DFT results

## CuMg2O3 [Immm]
r²SCAN+U results
magnetic moment: 0.00 Bohr magnetons per atom

## F8Li2PuU [No. 82]
r²SCAN+U results
magnetic moment: 0.17 Bohr magnetons per atom

## CrF5Ti [No. 12]
r²SCAN+U results
magnetic moment: 0.00 Bohr magnetons per atom
experiment: CrF5Ti (phase not stated): saturation moment per atom 0.243 μB (4.2 K)

## Ca7GeO48Pt24 [No. 65]
PBEsol results
magnetic moment: 0.00 Bohr magnetons per atom

## Fe5Co4Pt [P4/mmm], +1.2% uniaxial strain along [001]
LDA results
magnetic moment: 2.06 Bohr magnetons per atom

## CeRbSe3Zn [No. 63]
r²SCAN+rVV10 results
magnetic moment: 0.17 Bohr magnetons per atom

## Co10N3Ni2Pd4 [No. 139]
r2SCAN results
magnetic moment: 1.10 Bohr magnetons per atom

## MgNi2-type Fe2Hf
r2SCAN results
magnetic moment: 1.23 Bohr magnetons per atom
experiment: Fe2Hf (Fd-3m): saturation moment per atom 1.12 μB (4.2 K, saturation magnetization)

## ClCs2N3 [No. 127]
r²SCAN+rVV10 results
magnetic moment: 0.00 Bohr magnetons per atom

## CaFe6Ga6 [No. 71]
r2SCAN results
remark: the magnetic order is undecided
magnetic moment: 0.00 Bohr magnetons per atom

## Tl3Y3NpSe8 [R-3m]
r²SCAN+rVV10 results
magnetic moment: 0.00 Bohr magnetons per atom

## BaTb2Te4 [No. 62]
r2SCAN results
remark: 4f moments left out
magnetic moment: 0.00 Bohr magnetons per atom

## Ba2Bi2CaCuF14 [No. 15]
r²SCAN+U results
magnetic moment: 0.05 Bohr magnetons per atom

## As2CaCr2 [No. 164]
rev-vdW-DF2 results
remark: not the ground state
magnetic moment: 1.52 Bohr magnetons per atom

## Bi2Cu2O5 [Pcc2]
r²SCAN+rVV10 results
magnetic moment: 0.00 Bohr magnetons per atom

## CrGeS2 [R-3m], on the lattice of CrSnS2
LDA results
magnetic moment: 0.69 Bohr magnetons per atom